At the r2SCAN meta-GGA level, CaCu2S2 (P-3m1) shows a hydrostatic pressure coefficient of the energy gap of 51.9 meV/GPa, a calculated hydrostatic deformation potential of the gap (dE_g/dlnV) of -4.34 eV, a calculated derivative of the smallest direct gap with respect to ln V of -4.34 eV and a bulk modulus of 83.6 GPa. At the r2SCAN+U+rVV10 level, CrBr3 (R-3) shows a hydrostatic pressure coefficient of the energy gap of -25.3 meV/GPa, a calculated hydrostatic deformation potential of the gap (dE_g/dlnV) of 0.48 eV, a calculated derivative of the smallest direct gap with respect to ln V of 0.37 eV, a logarithmic derivative of the magnetic moment with respect to volume of 0.12 and a bulk modulus of 19.0 GPa. When it is measured, the bulk modulus is 23 GPa (rhombohedral layered, ambient-pressure phase, 300 K, high-pressure X-ray powder diffraction). At the r2SCAN+U level, Rb2Ni(SeO4)2·6H2O (P2_1/c) shows a hydrostatic pressure coefficient of the energy gap of -55.1 meV/GPa, a calculated hydrostatic deformation potential of the gap (dE_g/dlnV) of 1.47 eV, a calculated derivative of the smallest direct gap with respect to ln V of 1.17 eV, a logarithmic derivative of the magnetic moment with respect to volume of -0.02 and a bulk modulus of 26.8 GPa. At the r2SCAN meta-GGA level, AgGaO(SO4) (C2/c) shows a hydrostatic pressure coefficient of the energy gap of 34.3 meV/GPa, a calculated hydrostatic deformation potential of the gap (dE_g/dlnV) of -2.94 eV, a calculated derivative of the smallest direct gap with respect to ln V of -3.06 eV and a bulk modulus of 85.7 GPa. According to r2SCAN+rVV10, TlLuGeS3 (P2_1/m) has a hydrostatic pressure coefficient of the energy gap of -35.0 meV/GPa, a calculated hydrostatic deformation potential of the gap (dE_g/dlnV) of 1.20 eV, a calculated derivative of the smallest direct gap with respect to ln V of 1.01 eV and a bulk modulus of 34.4 GPa. At the r2SCAN meta-GGA level, Sc2Te2S2O13 (P-1) shows a hydrostatic pressure coefficient of the energy gap of -48.1 meV/GPa, a calculated hydrostatic deformation potential of the gap (dE_g/dlnV) of 1.88 eV, a calculated derivative of the smallest direct gap with respect to ln V of 1.67 eV and a bulk modulus of 39.2 GPa. At the r2SCAN+U level, cubic perovskite KVF3 shows a hydrostatic pressure coefficient of the energy gap of 9.5 meV/GPa, a calculated hydrostatic deformation potential of the gap (dE_g/dlnV) of -0.71 eV, a calculated derivative of the smallest direct gap with respect to ln V of -1.30 eV, a logarithmic derivative of the magnetic moment with respect to volume of 0.09 and a bulk modulus of 75.3 GPa. At the r2SCAN meta-GGA level, La2P4O13 (C2/c) shows a hydrostatic pressure coefficient of the energy gap of 85.2 meV/GPa, a calculated hydrostatic deformation potential of the gap (dE_g/dlnV) of -4.49 eV, a calculated derivative of the smallest direct gap with respect to ln V of -4.47 eV and a bulk modulus of 52.7 GPa. At the r2SCAN+U level, V4O7F5 (P1) shows a hydrostatic pressure coefficient of the energy gap of -73.0 meV/GPa, a calculated hydrostatic deformation potential of the gap (dE_g/dlnV) of 1.52 eV, a calculated derivative of the smallest direct gap with respect to ln V of 1.55 eV, a logarithmic derivative of the magnetic moment with respect to volume of 0.19 and a bulk modulus of 20.8 GPa. According to r2SCAN+U, WO(PO4) (C2/c) has a hydrostatic pressure coefficient of the energy gap of 13.6 meV/GPa, a calculated hydrostatic deformation potential of the gap (dE_g/dlnV) of -0.65 eV, a logarithmic derivative of the magnetic moment with respect to volume of -0.03 and a bulk modulus of 47.7 GPa. According to r2SCAN meta-GGA, Ca3Ge2P4 (P2_1/c) has a hydrostatic pressure coefficient of the energy gap of -40.0 meV/GPa, a calculated hydrostatic deformation potential of the gap (dE_g/dlnV) of 2.32 eV, a calculated derivative of the smallest direct gap with respect to ln V of 2.33 eV and a bulk modulus of 57.9 GPa. At the r2SCAN+rVV10 level, Tl5Se2I (I4/mcm) shows a hydrostatic pressure coefficient of the energy gap of -70.9 meV/GPa, a calculated hydrostatic deformation potential of the gap (dE_g/dlnV) of 1.69 eV, a calculated derivative of the smallest direct gap with respect to ln V of 1.69 eV and a bulk modulus of 23.9 GPa. According to r2SCAN+rVV10, Ba2SeF2 (Fddd) has a hydrostatic pressure coefficient of the energy gap of -5.8 meV/GPa, a calculated hydrostatic deformation potential of the gap (dE_g/dlnV) of 0.28 eV, a calculated derivative of the smallest direct gap with respect to ln V of 0.53 eV and a bulk modulus of 48.8 GPa. At the r2SCAN+U level, La3Al2CrO9 (P-3m1) shows a hydrostatic pressure coefficient of the energy gap of -9.9 meV/GPa, a calculated hydrostatic deformation potential of the gap (dE_g/dlnV) of 2.07 eV, a calculated derivative of the smallest direct gap with respect to ln V of 1.80 eV, a logarithmic derivative of the magnetic moment with respect to volume of 0.13 and a bulk modulus of 209 GPa. At the r2SCAN meta-GGA level, CuInHfSeS2 (Cmcm) shows a hydrostatic pressure coefficient of the energy gap of 32.4 meV/GPa, a calculated hydrostatic deformation potential of the gap (dE_g/dlnV) of -1.20 eV and a bulk modulus of 37.1 GPa. At the r2SCAN+rVV10 level, C26H20Mn2N4O12P2 (P-1) shows a hydrostatic pressure coefficient of the energy gap of -127 meV/GPa, a calculated hydrostatic deformation potential of the gap (dE_g/dlnV) of 2.06 eV, a calculated derivative of the smallest direct gap with respect to ln V of 1.94 eV, a logarithmic derivative of the magnetic moment with respect to volume of -0.01 and a bulk modulus of 16.2 GPa.